Computed values

Task: estimate the a learned potential, harmonic, on a structure that the potential relaxed and DFT didn't result for RbVCl6 (R-3, #148) (element: Rb).
Answer: ratio of the lowest phonon gap's upper edge to its lower (1 if there is no gap) by a learned potential 1.41, zero-point energy by a learned potential 30.1 meV per atom, vibrational entropy at 298 K by a learned potential 303.2 J/(mol K), mean frequency of Rb's vibrations by a learned potential 58 cm⁻¹ and root-mean-square displacement of Rb along one axis at 298 K by a learned potential 0.201 Å

Task: estimate the r2SCAN+rVV10, harmonic, at constant volume result for Cs2K2ZnP2 (R-3m, #166) (element: K).
Answer: harmonic heat capacity at 298 K by r2SCAN 167.3 J/(mol K)

Task: estimate the PBEsol result for thortveitite (Sc2Si2O7).
Answer: mean linear thermal expansion coefficient at 300 K 1.958 10⁻⁶/K, mean Grüneisen parameter at 300 K 0.398, heat capacity at constant pressure at 300 K 185.0 J/(mol K) and entropy at 298.15 K 165.1 J/(mol K)
In experiments on it, the linear thermal expansion coefficient is 5.4 10⁻⁶/K (polycrystal, 295 to 1523 K, dilatometry up to 1250 °C).

Task: estimate the a learned potential, harmonic, at constant volume, on a structure that the potential relaxed and DFT didn't result for Mg3B5H21 (Cc, #9).
Answer: harmonic heat capacity at 298 K by a learned potential 293 J/(mol K)

Q: What does PBEsol+DMFT at 600 K with U = 9 eV and J = 0.96 eV, paramagnetic give for CaVO3 (Imma, #74) (u: 9.0, j: 0.96, double counting: following, kelvin: 600)?
A: The paramagnet's gap by DMFT is 0.0 eV, the mass enhancement by DMFT is 2.0, the electronic heat capacity coefficient γ by DMFT, per formula unit is 10.5 mJ/(mol K²), the paramagnet's largest lasting local moment along one axis by DMFT is 0.6 μB and the largest instantaneous local moment along one axis by DMFT is 1.64 μB.
When CaVO3 (Pnma) is measured, the Sommerfeld coefficient is 9.25 mJ/(mol K²) (below 20 K, by heat-pulse calorimetry, on a polycrystal).

Task: estimate the PBEsol result for B2 IrAl (Pm-3m) (at 5 GPa).
Answer: mean linear thermal expansion coefficient at 300 K 6.915 10⁻⁶/K, mean Grüneisen parameter at 300 K 2.010, heat capacity at constant pressure at 300 K 44.94 J/(mol K) and entropy at 298.15 K 52.76 J/(mol K)

Q: What does PET-MAD corrected by r2SCAN, by thermodynamic integration give for B2 Mg0.5Hg0.5 (MgHg)?
A: The melting point is 726 K, the heat of fusion by a potential corrected by DFT is 19.0 kJ/mol and the change of volume on melting by a potential corrected by DFT is 9.7 %.
As measured, it has a melting point of 627 °C.

Task: estimate the a learned potential, harmonic, at constant volume, on a structure that the potential relaxed and DFT didn't result for Na3Li4Cu10 (P4/mmm, #123) (element: Na).
Answer: harmonic heat capacity at 298 K by a learned potential 394 J/(mol K)

Q: What does PBEsol give for hexagonal NbB2?
A: The lowest optical phonon at the zone centre (negative if imaginary) is 436.1 cm⁻¹, the mean linear thermal expansion coefficient at 300 K is 5.596 10⁻⁶/K, the thermal expansion coefficient across the c axis at 300 K is 3.005 10⁻⁶/K, the thermal expansion coefficient along the c axis at 300 K is 10.78 10⁻⁶/K, the mean Grüneisen parameter at 300 K is 1.699 and the heat capacity at constant pressure at 300 K is 49.50 J/(mol K).
Experimentally, it has a linear thermal expansion coefficient of 7.9 10⁻⁶/K (293 to 1273 K), a linear thermal expansion coefficient of 5.51 10⁻⁶/K (polycrystal, in the basal plane, 298 to 1023 K, high-temperature X-ray diffraction), a linear thermal expansion coefficient of 8.5 10⁻⁶/K (powder, along c, 300 K, high-temperature X-ray diffraction) and a heat capacity of 48 J/(mol K) (hexagonal).

Q: What does PBEsol give for NaMgAs (P4/nmm, #129)?
A: The mean linear thermal expansion coefficient at 300 K is 23.29 10⁻⁶/K, the mean Grüneisen parameter at 300 K is 1.440, the heat capacity at constant pressure at 300 K is 72.45 J/(mol K) and the entropy at 298.15 K is 102.54 J/(mol K).

Task: estimate the PBEsol+DMFT at 600 K with a fixed double counting result for NiCo2S4 (Fd-3m) (double counting: fixed, kelvin: 600).
Answer: magnetic ions' share of the states at the poorer edge of the gap by DMFT, taken as 0 if there is no gap or a wide band sets it 0.0 % and electronic heat capacity coefficient by DMFT 9.8 mJ/(mol K²)

Task: estimate the PBEsol, harmonic, at constant volume result for CaGa (Cmcm).
Answer: harmonic heat capacity at 298 K by PBEsol 48.0 J/(mol K)

Q: What does PBEsol, harmonic, at constant volume give for BaCo2Al9 (P6/mmm, #191) (element: Al)?
A: The harmonic heat capacity at 298 K by PBEsol is 264 J/(mol K).

Q: What does PBEsol, harmonic, at constant volume give for ThIrSi3 (I4mm, #107) (element: Ir)?
A: The harmonic heat capacity at 298 K by PBEsol is 111.0 J/(mol K).

Q: What does PET-MAD, harmonic, on a structure that the potential relaxed and DFT didn't give for MgWH4 (I4_1/amd, #141) (element: H)?
A: The ratio of the lowest phonon gap's upper edge to its lower (1 if there is no gap) by a learned potential is 2.42, the zero-point energy by a learned potential is 160.8 meV per atom, the vibrational entropy at 298 K by a learned potential is 68.4 J/(mol K), the mean frequency of H's vibrations by a learned potential is 1206 cm⁻¹, the mean force constant of H by a learned potential is 89 N/m and the root-mean-square displacement of H along one axis at 0 K by a learned potential is 0.1216 Å.

Task: estimate the PET-OMAD-S (machine-learned potential) result for rock-salt ZrC.
Answer: mean linear thermal expansion coefficient at 300 K 4.416 10⁻⁶/K, mean Grüneisen parameter at 300 K 1.224, heat capacity at constant pressure at 300 K 38.24 J/(mol K) and entropy at 298.15 K 34.46 J/(mol K)
As measured, it has a linear thermal expansion coefficient of 6.66 10⁻⁶/K (cubic), a heat capacity of 9.13 cal/(mol K) (298.15 K) and a standard entropy of 33.3 J/(mol K) (cubic, 298 K).

Task: estimate the a learned potential, quasi-harmonic to first order, at constant pressure, on a structure that the potential relaxed and DFT didn't result for RuPd3Al4 (Im-3m, #229).
Answer: heat capacity at constant pressure at 300 K by a learned potential 185.6 J/(mol K)

Task: estimate the PET-OMAD-S (machine-learned potential) result for antifluorite Na2S (Fm-3m).
Answer: lowest optical phonon at the zone centre (negative if imaginary) 185.7 cm⁻¹, mean linear thermal expansion coefficient at 300 K 32.55 10⁻⁶/K, mean Grüneisen parameter at 300 K 1.629, heat capacity at constant pressure at 300 K 74.10 J/(mol K) and entropy at 298.15 K 97.83 J/(mol K)
When it is measured, the heat capacity is 79 J/(mol K) (298 K) and the standard entropy is 94.1 J/(mol K) (298 K).

Task: estimate the PBEsol, harmonic result for TiFeSb (P4/nmm, #129) (element: Fe).
Answer: ratio of the lowest phonon gap's upper edge to its lower (1 if there is no gap) by PBEsol 1, zero-point energy by PBEsol 33.8 meV per atom, vibrational entropy at 298 K by PBEsol 93.3 J/(mol K), harmonic heat capacity at 298 K by PBEsol 69.9 J/(mol K), mean frequency of Fe's vibrations by PBEsol 204 cm⁻¹ and root-mean-square displacement of Fe along one axis at 298 K by PBEsol 0.073 Å

Task: estimate the PBEsol, quasi-harmonic to first order, at constant pressure, with the electrons' part, if any result for La3HfBi5 (P6_3/mcm, #193).
Answer: heat capacity at constant pressure at 300 K by PBEsol 227.7 J/(mol K)

Q: What does PBEsol, harmonic give for YAgSe2 (P-3m1, #164) (element: Ag)?
A: The ratio of the lowest phonon gap's upper edge to its lower (1 if there is no gap) by PBEsol is 1, the zero-point energy by PBEsol is 21.9 meV per atom, the vibrational entropy at 298 K by PBEsol is 169.2 J/(mol K), the mean frequency of Ag's vibrations by PBEsol is 63 cm⁻¹, the mean force constant of Ag by PBEsol is 29 N/m and the root-mean-square displacement of Ag along one axis at 0 K by PBEsol is 0.0528 Å.

Q: What does PET-OMAD-S (machine-learned potential) give for rock-salt YS?
A: The mean linear thermal expansion coefficient at 300 K is 11.72 10⁻⁶/K, the mean Grüneisen parameter at 300 K is 1.818, the heat capacity at constant pressure at 300 K is 46.44 J/(mol K) and the entropy at 298.15 K is 58.56 J/(mol K).

Task: estimate the PET-OMAD-S (machine-learned potential) result for ordered AlAs0.5P0.5 (P3m1, #156).
Answer: entropy at 298.15 K 50.28 J/(mol K)

Q: What does PBEsol give for AlB2-type ZrB2 (at a pressure of 5 GPa)?
A: The lowest optical phonon at the zone centre (negative if imaginary) is 474.1 cm⁻¹, the mean linear thermal expansion coefficient at 300 K is 4.242 10⁻⁶/K, the thermal expansion coefficient across the c axis at 300 K is 3.654 10⁻⁶/K, the thermal expansion coefficient along the c axis at 300 K is 5.416 10⁻⁶/K, the mean Grüneisen parameter at 300 K is 1.305 and the heat capacity at constant pressure at 300 K is 47.28 J/(mol K).
When ZrB2 (AlB2 type, P6/mmm) at ambient pressure is measured, the heat capacity is 48.37 J/(mol K) (298 K). When ZrB2 (P6/mmm) at ambient pressure is measured, the linear thermal expansion coefficient is 6.9 10⁻⁶/K (ceramic, 298 to 1273 K) and the linear thermal expansion coefficient is 5.9 10⁻⁶/K (along c, 300 K, high-temperature X-ray powder diffraction). When ZrB2 (hexagonal, P6/mmm) at ambient pressure is measured, the linear thermal expansion coefficient is 6.8 10⁻⁶/K (in the basal plane, 298 to 1273 K).

Task: estimate the PBEsol result for InGa3Sb4 (P-4m2).
Answer: lowest optical phonon at the zone centre (negative if imaginary) 36.64 cm⁻¹, mean linear thermal expansion coefficient at 300 K 6.419 10⁻⁶/K, mean Grüneisen parameter at 300 K 0.712, heat capacity at constant pressure at 300 K 192.16 J/(mol K) and entropy at 298.15 K 322.00 J/(mol K)

Task: estimate the PET-MAD, by thermodynamic integration result for NaYF4 (P3, #143).
Answer: melting point by a universal potential 1039 K, heat of fusion by a universal potential 58.8 kJ/mol and change of volume on melting by a universal potential 16.6 %

Task: estimate the PBEsol result for PbCl2 (Fm-3m, #225).
Answer: lowest optical phonon at the zone centre (negative if imaginary) 78.69 cm⁻¹, mean linear thermal expansion coefficient at 300 K 30.98 10⁻⁶/K, heat capacity at constant pressure at 300 K 78.48 J/(mol K) and entropy at 298.15 K 135.87 J/(mol K)
Experimentally, PbCl2 (C23, Pnma) has a heat capacity of 77.1 J/(mol K) (298.15 K). Experimentally, PbCl2 (Pnma) has a linear thermal expansion coefficient of 31 10⁻⁶/K (293 to 393 K) and a standard entropy of 32.6 cal/(mol K) (single crystal, 298 K).

Task: estimate the PET-OMAD-S (machine-learned potential) result for MoHfC2 (P-3m1, #164).
Answer: entropy at 298.15 K 87.76 J/(mol K)

Q: What does PBEsol give for AlB2-type TiB2?
A: The mean linear thermal expansion coefficient at 300 K is 4.628 10⁻⁶/K, the mean Grüneisen parameter at 300 K is 1.274, the heat capacity at constant pressure at 300 K is 43.65 J/(mol K) and the entropy at 298.15 K is 26.916 J/(mol K).
As measured, it has a linear thermal expansion coefficient of 8.1 10⁻⁶/K (AlB2 type), a heat capacity of 43.8 J/(mol K) (hexagonal, ceramic, 300 K) and a standard entropy of 28.5 J/(mol K) (298.15 K).

Q: What does PBEsol give for Nb (at a pressure of 8 GPa)?
A: The mean linear thermal expansion coefficient at 300 K is 6.089 10⁻⁶/K, the mean Grüneisen parameter at 300 K is 1.583, the heat capacity at constant pressure at 300 K is 24.81 J/(mol K) and the entropy at 298.15 K is 33.92 J/(mol K).
Measurements on Nb (Im-3m) at ambient pressure find a linear thermal expansion coefficient of 7 10⁻⁶/K (at STP), a Grüneisen parameter of 1.59 (298 K, ultrasonic bulk modulus with handbook expansion and heat capacity) and a standard entropy of 36.4 J/(mol K) (298.15 K, evaluated compilation). Measurements on Nb (bcc, Im-3m) at ambient pressure find a heat capacity of 25.3 J/(mol K) (298 K).

Task: estimate the a learned potential, quasi-harmonic to first order, at constant pressure, on a structure that the potential relaxed and DFT didn't result for Yb2Pb (P6_3/mmc, #194).
Answer: heat capacity at constant pressure at 300 K by a learned potential 76.8 J/(mol K)

Q: What does r2SCAN, harmonic, at constant volume give for Ba2HfTiO6 (Fm-3m)?
A: The harmonic heat capacity at 298 K by r2SCAN is 205 J/(mol K).